Simulation summary

LiI (Fm-3m), -0.75% biaxial strain in the (001) plane; mBJ; calculated minimum direct band gap 5.796 eV [measured: unstrained LiI (rock salt, Fm-3m): band gap 6.1 eV (mostly low-temperature values)]
lithium niobite (LiNbO2), +0.75% isotropic strain within the (0001) plane; GW (G0W0@PBE); calculated minimum direct band gap 2.383 eV
silicon carbide (P3m1, no. 156); DFT-LDA; calculated minimum direct band gap 2.227 eV [measured: SiC (3C, F-43m): smallest direct gap 5.8 eV (X5v-X1c critical point transition, assigned with band calculation, reflectivity)]
PtS (P42/mmc), +3% uniaxial strain along [001]; LDA (VWN); calculated minimum direct band gap 0.173 eV [measured: PtS (tetragonal, B17, P42/mmc): band gap 0.64 eV (polycrystal, thermal gap, p-type)]
Mg3Sb2 (P-3m1), at 2 GPa; HSE06@PBE; calculated minimum direct band gap 1.770 eV
rutile-type silicon dioxide, at 5 gigapascals; PBE0@PBE; calculated minimum direct band gap 8.540 eV [measured: SiO2 (P42/mnm) at ambient pressure: optical gap 8.75 eV (single crystal, 290 K, optical absorption threshold)]
lithium fluoride, at 15 gigapascals; GW (G0W0@PBE); calculated minimum direct band gap 15.21 eV [measured: LiF (NaCl structure, Fm-3m) at ambient pressure: band gap 13.6 eV]
BaHgO2 (R-3m); PBE0@PBE; calculated minimum direct band gap 4.919 eV
FeSi-type osmium monosilicide (P213, no. 198); HSEsol; calculated minimum direct band gap 1.191 eV [measured: band gap 0.34 eV (cubic)]
matlockite-type BaFI; GLLB-SC; calculated minimum direct band gap 6.478 eV
α-germanium monotelluride, biaxially strained by +2% in the (0001) plane, cell otherwise fixed; revPBE; calculated minimum direct band gap 0.816 eV
cubic aluminium phosphide, at 1.5 gigapascals; hybrid DFT (HSE06); calculated minimum direct band gap 4.355 eV [measured: AlP (cubic, F-43m) at ambient pressure: smallest direct gap 3.6 eV (4.2 K, at Γ point)]
aluminum antimonide; HSEsol; calculated minimum direct band gap 2.302 eV [measured: smallest direct gap 2.22 eV (300 K, optical)]
(11-20)-oriented ordered Hg0.5Cd0.5S0.5Te0.5 surface (R3m, no. 160), thickness t = 4.4 Å; DFT (PBEsol); calculated minimum direct band gap 1.731 eV
ordered Mg0.5Zn0.5SnO3 (R3, no. 146), +1% isotropic strain within the (0001) plane; DFT (PBE); calculated minimum direct band gap 1.861 eV
BeZnSeTe (R3m, no. 160), biaxially strained by -3% in the (0001) plane, cell otherwise fixed; DFT (PBEsol); calculated minimum direct band gap 1.583 eV